Computed values

tetragonal Cu5 Zn4 in I4/mmm was studied in r²SCAN, where its ⟨V_Bader⟩(Cu) equals 12.4 Å³ and its ⟨V_Bader⟩(Zn) equals 12.2 Å³.
Within r²SCAN, tetragonal Au1 Pd1 V3 in I4mm is found to have a slope of ln(magnetic moment) vs. ln(volume) of 4.33 and a hydrostatic bulk modulus of 154 GPa.
Within v2-sregTM, tetragonal Ga1 Mg3 Y4 in P4/mmm ((001) in-plane biaxial strain of +4.5%, no out-of-plane cell relaxation) is found to have a density of states within about 0.2 eV of the Fermi energy of 0.999 states/eV per atom.
hexagonal Co2 Ga1 Ta1 in P6₃/mmc was studied in r²SCAN, where its nearest-neighbour spacing d(Co–Co) equals 2.34 angstrom, its NN Co–Ga separation equals 2.45 angstrom and its NN Co–Ta separation equals 2.61 angstrom.
Within r²SCAN, MnAu6Zn2 in C2/m is found to have a free-carrier plasma frequency of 5.40 eV, an RMS Fermi velocity of 8.44 ×10⁵ m/s, a ρλ of 14.9 ×10⁻¹⁶ Ω m², a smallest principal plasma frequency of 4.62 eV, a maximum plasma frequency of 6.25 eV and a resistivity scaling figure of merit ρλ for the best axis of 11.4 ×10⁻¹⁶ Ω m².
tetragonal Be1 Si1 Te4 Tl2 in I4̄2m was studied in r²SCAN+rVV10, where its number of 6s electrons per thallium atom in filled states equals 1.8, its band center ε_6s − E_VBM of occupied Tl states equals -4.85 eV, its number of 6p electrons per thallium atom in filled states equals 1.2, its number of 3p electrons per silicon atom in filled states equals 2.4, its number of 5s electrons per tellurium atom in filled states equals 1.7 and its band center ε_5s − E_VBM of occupied Te states equals -10.63 eV.
The (110) surface of TiCu2Ga in Fm-3m (4.2 Å film) was studied in DFT-LDA (remark: doubtful: it includes the strain energy of another functional's geometry), where its surface formation energy equals 1.89 J/m^2.
Ni14ZnAl in Amm2 was studied in r²SCAN, where its magnitude of the Al quadrupole coupling constant equals 3.43 MHz and its max. NQR freq. (Al) equals 1.02 MHz.
Within r²SCAN+rVV10 with independent particles and HSE06's gap, where absorption reaches 1 per μm, trigonal InS (indium monosulfide) in P3̄m1 is found to have an optical absorption edge taken at α = 1 μm⁻¹ of 1.63 eV.
Within r²SCAN, orthorhombic Ag6 Mg6 Y1 in Immm is found to have an ε′(633 nm) of -15 and an imaginary permittivity ε″ at 633 nm of 7.4.
pyrite-type SnO2 in Pa-3 (+1.12% shear strain between [110] and [001]) was studied in GW (G0W0@r²SCAN), where its theoretical smallest direct gap equals 2.712 eV. Experimentally, SnO2 (P42/mnm) has a band gap of 3.5 eV (n-type electrode).
monoclinic Ca1 Co1 In1 Si1 V4 in C2/m was studied in r²SCAN, where its crystallographic density D_x equals 5.74 g/cm^3, its energy above the convex hull of competing phases equals 79 meV/atom, its cohesive energy equals 4.43 eV per atom and its density of states at the Fermi level equals 0.83 per eV per atom.
Within HSE, a (110)-oriented low clinoenstatite magnesium metasilicate surface (terminated by 2 O over 2 Mg, from the bulk band edges) is found to have a CBM depth below vacuum of 2.03 eV.
Within r²SCAN+rVV10, monoclinic C₈H₁₂NO₅PS₂ in P2₁/m is found to have a theoretical lowest direct bandgap of 4.43 eV.
Within r²SCAN, triclinic Hg1 Mg1 O7 P2 in P1̄ is found to have an electron effective mass of 0.63 mₑ.
Within r²SCAN, orthorhombic Mg1 Pd1 Pt1 in Pnma is found to have an EFG tensor eigenvalue V_zz for Mg of 0.41 ×10²¹ V/m², a quadrupole asymmetry parameter for magnesium of 0.79, a magnitude of the Mg quadrupole coupling constant of 1.96 MHz, a max. NQR freq. (Mg) of 0.536 MHz, an EFG tensor eigenvalue V_zz for Pd of 3.54 ×10²¹ V/m² and a quadrupole asymmetry parameter for palladium of 0.68.
rhombohedral S8 Sc3 Tl3 U1 in R3̄m was studied in r²SCAN+rVV10, where its Bader partial charge averaged over Tl sites equals 0.64 e, its Bader partial charge averaged over Sc sites equals 1.87 e, its Bader partial charge averaged over U sites equals 2.10 e and its Bader partial charge averaged over S sites equals -1.20 e.
Within r²SCAN, orthorhombic O6 Pb3 Ti1 in Cmc2₁ is found to have a theoretical VBM–CBM gap of 1.37 eV.
monoclinic As3 Ru2 Sb1 in Pm was studied in r²SCAN, where its Fröhlich coupling constant α for electrons equals 0.345, its conduction-band polaron binding energy equals 11 meV, its effective mass of the electron polaron equals 0.78 mₑ and its average LO phonon energy equals 32 meV.
Within r²SCAN, monoclinic Mo2 Rh1 Ti8 in C2/m is found to have a formation energy from the elements of -0.20 eV per atom.
Within r²SCAN, tetragonal Co1 La1 Ta1 in P4/nmm is found to have a number of 5d electrons per lanthanum atom in filled states of 2.5, an occupied La 5d band center relative to the Fermi level of -1.71 eV, a number of 4f electrons per lanthanum atom in filled states of 0.2, an occupied La 4f band center relative to the Fermi level of -1.34 eV, a number of 5d electrons per tantalum atom in filled states of 4.0 and an occupied Ta 5d band center relative to the Fermi level of -2.32 eV.
cubic Al1 Fe1 Ni1 Ti1 in F4̄3m was studied in HSE (remark: doubtful), where its total magnetic moment per atom equals 0.25 Bohr magnetons per atom.
tetragonal Co1 Pd1 Ti1 Zn1 in P4mm was studied in r²SCAN, where its free-carrier plasma frequency equals 4.33 eV, its RMS Fermi velocity equals 4.96 ×10⁵ m/s, its ρλ equals 13.5 ×10⁻¹⁶ Ω m², its smallest principal plasma frequency equals 3.49 eV, its maximum plasma frequency equals 4.69 eV and its resistivity scaling figure of merit ρλ for the best axis equals 12.1 ×10⁻¹⁶ Ω m².
Mg at the Hf position adjacent to Mg at the Hf position (MgHf–MgHf) in HfZrO₄ (HZO) in Pc (modeled as an ordered alloy) was studied in HSE (remark: the host may rearrange around Mg_Hf–Mg_Hf(0); shallow levels aren't counted), where its highest stable charge state q_max equals 0 e.
tetragonal Mg2 Na1 Rb1 Sb2 in P4mm was studied in PET-OMat-S (machine-learned potential), where its frequency of the lowest Γ-point optical mode (negative values denote imaginary frequencies) equals 59.29 cm-1.
Within r²SCAN, Mg2YSi2 in P4/mmm (+1.6% biaxial strain in the (001) plane, other dimensions held) is found to have a frequency of the lowest Γ-point optical mode (negative values denote imaginary frequencies) of 134.7 cm-1.
trigonal Al3 Ni4 Ti2 in P3̄m1 was studied in r²SCAN, where its Bader partial charge averaged over Ti sites equals 1.36 e, its Bader partial charge averaged over Ni sites equals -1.56 e and its Bader partial charge averaged over Al sites equals 1.17 e.
tetragonal Ge2 O1 Sr2 Y2 in I4/mmm was studied in r²SCAN, where its free-carrier plasma frequency equals 0.93 eV, its RMS Fermi velocity equals 3.26 ×10⁵ m/s, its ρλ equals 215 ×10⁻¹⁶ Ω m², its smallest principal plasma frequency equals 0.49 eV, its maximum plasma frequency equals 1.08 eV and its resistivity scaling figure of merit ρλ for the best axis equals 171 ×10⁻¹⁶ Ω m².
Zr on Ga2AsSb(001) was studied in r²SCAN with HSE06 band edges (remark: this method failed a lab check: a barrier's change between two contacts on one III–V crystal; this method failed a lab check: a barrier's change between two nitrides or other such compounds on Si or Ge), where its Schottky barrier to the conduction band equals 0.0229 eV and its Schottky barrier to the valence band equals 0.389 eV.
orthorhombic Cu1 Ge3 La2 in Fmmm was studied in r²SCAN, where its EFG tensor eigenvalue V_zz for Cu equals 1.13 ×10²¹ V/m², its quadrupole asymmetry parameter for copper equals 0.29, its magnitude of the Cu quadrupole coupling constant equals 6.03 MHz and its max. NQR freq. (Cu) equals 3.06 MHz.
Within r²SCAN+rVV10, triclinic C₁₈H₁₈Br₂O₁₀ in P1̄ is found to have an average volume per atom of 9.8 Å³/atom. When C18H18Br2O10 (P-1) is measured, the volume is 10.44 Å³/atom (120 K, diffraction).
orthorhombic Pd5 Si1 in Amm2 (lattice fixed to that of Cu₅Si) was studied in r²SCAN, where its density of states within about 0.2 eV of the Fermi energy equals 0.545 states/eV per atom.